Benchmark for B3 AlAs

Lattice constant a
- calculated, B3LYP: 5.736 Å
- calculated, HSEsol: 5.652 Å
- calculated, DFT (PBEsol): 5.681 Å
- calculated, OFR2: 5.664 Å
- calculated, r²SCANh: 5.67 Å
- calculated, r²SCAN+rVV10: 5.665 Å
- calculated, r2SCAN meta-GGA: 5.677 Å
- calculated, DFT (PBE): 5.732 Å
- calculated, DFT-LDA: 5.636 Å
- calculated, r²SCAN+D4: 5.66 Å
- calculated, HSE06+D3: 5.616 Å
- calculated, BLYP: 5.796 Å
- calculated, PBE0: 5.681 Å
- calculated, HSE06 hybrid DFT: 5.684 Å
- experiment: 5.662 Å (cubic)
- experiment: 5.62 Å (zincblende, 298 K)
- experiment: 5.66 Å (zincblende, 291 K)

C11
- calculated, HSE06+D3: 122 GPa
- calculated, PBE+D3: 105.5 GPa
- calculated, HSE06 hybrid DFT: 116 GPa
- calculated, LAK: 117 GPa
- calculated, PBE0: 117 GPa
- calculated, DFT (PBEsol): 107.8 GPa
- calculated, DFT-LDA: 112 GPa
- calculated, TPSS: 107.5 GPa
- calculated, optB88-vdW: 105.5 GPa
- calculated, DFT (PBE): 103.9 GPa
- calculated, RPBE: 100 GPa
- calculated, PET-MAD-S 1.6 (machine-learned potential): 103.9 GPa
- calculated, optB86b-vdW: 105.5 GPa
- calculated, r2SCAN meta-GGA: 117.5 GPa
- experiment: 120.5 GPa (cubic, 298 K)
- experiment: 119.9 GPa (zincblende)
- experiment: 119 GPa (zincblende, 298 K)

Band gap
- calculated, HSE06 hybrid DFT: 2.12 eV
- calculated, PBE0: 2.84 eV
- calculated, GW (G0W0@PBE): 2.04 eV
- calculated, mBJ: 2.18 eV
- calculated, LDA (VWN): 1.37 eV
- calculated, DFT (PBEsol): 1.34 eV
- calculated, HISS, on the r²SCAN structure: 2.39 eV
- calculated, DFT-LDA: 1.36 eV
- calculated, B3LYP: 2.91 eV
- calculated, r2SCAN meta-GGA: 1.81 eV
- calculated, GW (G0W0@HSE06): 2.34 eV
- calculated, DFT (PBE): 1.50 eV
- calculated, GW (G0W0@LDA): 1.92 eV
- calculated, GW (G0W0@PBEsol): 1.97 eV
- experiment: 2.17 eV (298 K)
- experiment: 2.16 eV

Entropy at 300 K
- calculated, PET-OMAD-S (machine-learned potential): 56.24 J/(K mol AlAs)
- calculated, r2SCAN meta-GGA: 53.04 J/(K mol AlAs)
- calculated, DFT-LDA: 54.68 J/(K mol AlAs)
- calculated, DFT (PBEsol): 55.32 J/(K mol AlAs)
- calculated, DFT (PBE): 55.48 J/(K mol AlAs)
- experiment: 60.2 J/(mol K) (standard entropy, cubic, 298 K)
- experiment: 60.25 J/(mol K) (standard entropy, 298.15 K)

Shear modulus
- calculated, optB88-vdW: 41.4 GPa
- calculated, HSE06 hybrid DFT: 44.6 GPa
- calculated, BEEF-vdW: 41.1 GPa
- calculated, optB86b-vdW: 39.58 GPa
- calculated, r2SCAN meta-GGA: 45 GPa
- calculated, MACE-MPA-0 (machine-learned potential): 35.29 GPa
- calculated, B3LYP: 46.1 GPa
- calculated, DFT (PBE): 39.8 GPa
- calculated, PET-OMAD-S (machine-learned potential): 36.56 GPa
- calculated, r²SCAN+rVV10: 45 GPa
- calculated, DFT-LDA: 41 GPa
- calculated, PBE0: 44.8 GPa
- calculated, r²SCAN+D3: 45.2 GPa
- calculated, DFT (PBEsol): 39.45 GPa
- experiment: 42.4 GPa

Density
- calculated, HSE06 hybrid DFT: 3.69 g/cm³
- calculated, DFT-LDA: 3.763 g/cm³
- calculated, DFT (PBEsol): 3.691 g/cm³
- calculated, DFT (PBE): 3.593 g/cm³
- calculated, r²SCANh: 3.71 g/cm³
- calculated, r²SCAN+rVV10: 3.72 g/cm³
- calculated, r²SCAN+D4: 3.73 g/cm³
- calculated, HSEsol: 3.75 g/cm³
- calculated, HSE06+D3: 3.82 g/cm³
- calculated, r2SCAN meta-GGA: 3.7 g/cm³
- experiment: 3.729 g/cm³ (300 K)
- experiment: 3.79 g/cm³ (298 K)
- experiment: 3.76 g/cm³ (cubic, 300 K)

Formation energy
- calculated, PET-OMat-S (machine-learned potential): -0.481 eV/atom
- calculated, PET-OMAD-S (machine-learned potential): -0.431 eV/atom
- calculated, RPA@r²SCAN: -0.667 eV/atom
- calculated, DFT-LDA: -0.472 eV/atom
- calculated, r²SCAN+D3: -0.604 eV/atom
- calculated, r2SCAN meta-GGA: -0.631 eV/atom
- calculated, RPBE: -0.462 eV/atom
- calculated, BEEF-vdW, with its ensemble's spread: -0.495 eV/atom
- calculated, DFT (PBE): -0.489 eV/atom
- calculated, optB88-vdW: -0.622 eV/atom
- calculated, MACE-MPA-0 (machine-learned potential): -0.487 eV/atom
- calculated, HSE06 hybrid DFT: -0.615 eV/atom
- calculated, PBE0: -0.629 eV/atom
- calculated, vdW-DF3-opt2: -0.522 eV/atom
- experiment: -120 kJ/mol, or -0.6 eV/atom (formation enthalpy)
- experiment: -28 kcal/mol, or -0.607 eV/atom (formation enthalpy)
- experiment: -27.8 kcal/mol, or -0.603 eV/atom (formation enthalpy, 298 K)
- experiment: -116.3 kJ/mol, or -0.6027 eV/atom (formation enthalpy, cubic, 298 K)

Cohesive energy
- calculated, r²SCAN+rVV10: 4.01 eV/atom
- calculated, AFQMC, on the r²SCAN structure: 3.9 eV/atom
- calculated, r2SCAN meta-GGA: 3.86 eV/atom
- calculated, diffusion Monte Carlo, on the r²SCAN structure: 3.82 eV/atom
- calculated, diffusion Monte Carlo on cohesion (with LDA's fixed nodes): 3.83 eV/atom
- calculated, AFQMC on cohesion (with the RPA's size correction): 3.9 eV/atom
- calculated, DFT (PBE): 3.69 eV/atom
- calculated, RPA, on the r²SCAN structure: 3.69 eV/atom
- calculated, AFQMC: 3.885 eV/atom
- experiment: 178 kcal/mol, or 3.86 eV per atom

Poisson's ratio
- calculated, DFT (PBEsol): 0.269
- calculated, PW91: 0.254
- calculated, HSE06 hybrid DFT: 0.253
- calculated, rev-vdW-DF2: 0.254
- calculated, GFN1-xTB (tight binding): 0.319
- calculated, DFT-LDA: 0.27
- calculated, RPBE: 0.241
- calculated, PBE0: 0.254
- calculated, optB88-vdW: 0.242
- calculated, MACE-MPA-0+D3(BJ) (machine-learned potential): 0.329
- calculated, revPBE+D3: 0.274
- calculated, MACE-MPA-0 (machine-learned potential): 0.319
- calculated, r2SCAN meta-GGA: 0.253
- calculated, RPBE+D3: 0.262
- experiment: 0.27
- experiment: 0.3 (zincblende)